HfZr2Ir6Pt3 (#12) by TPSS (remark: doubtful: it includes the strain energy of another functional's geometry) => formation energy -0.87 eV/atom
Li6Mn5SbO12 (#5) by r2SCAN+U => nearest neighbours (Li–O) 1.83 Å, nearest neighbours (Mn–O) 1.95 Å, nearest neighbours (Sb–O) 1.95 Å
BaDy2MnO5 (#62) by r2SCAN+U => volume 14.1 Å³/atom [lab value: volume = 14.22 Å³/atom (diffraction)]
BaSr4Cu2N4 (#130) by DFT (r2SCAN) => bulk over shear modulus 2.16, longitudinal sound speed 4.43 km/s, transverse sound speed 2.37 km/s, mean sound speed 2.64 km/s, Debye temperature 281 K, minimum lattice thermal conductivity 0.65 W/(m K)
Rh3VS4 (#215) by DFT (r2SCAN) => unscreened plasma energy of free electrons 1.92 eV, lowest plasmon 4.10 eV, width of clear window above plasmon 0.00 eV, plasmonic quality −ε1/ε2 at 633 nm 0.27, sunlight absorbed by an opaque piece 51 %, daylight through a 10 nm film 40 %
Cs2PdSeS (Imm2) by r2SCAN+rVV10 => electron mass (along c) 1.1 m_e, electron mass (along a) 1.2 m_e, electron mass (along b) 6.0 m_e
NiInTiSe3 (#11) by DFT (r2SCAN) => nearest neighbours (Ni–Se) 2.34 Å, nearest neighbours (Ti–Se) 2.50 Å, nearest neighbours (In–Se) 3.01 Å
KNa2HfF8 (#10) by DFT (r2SCAN) => magnetic moment 0.00 μB/atom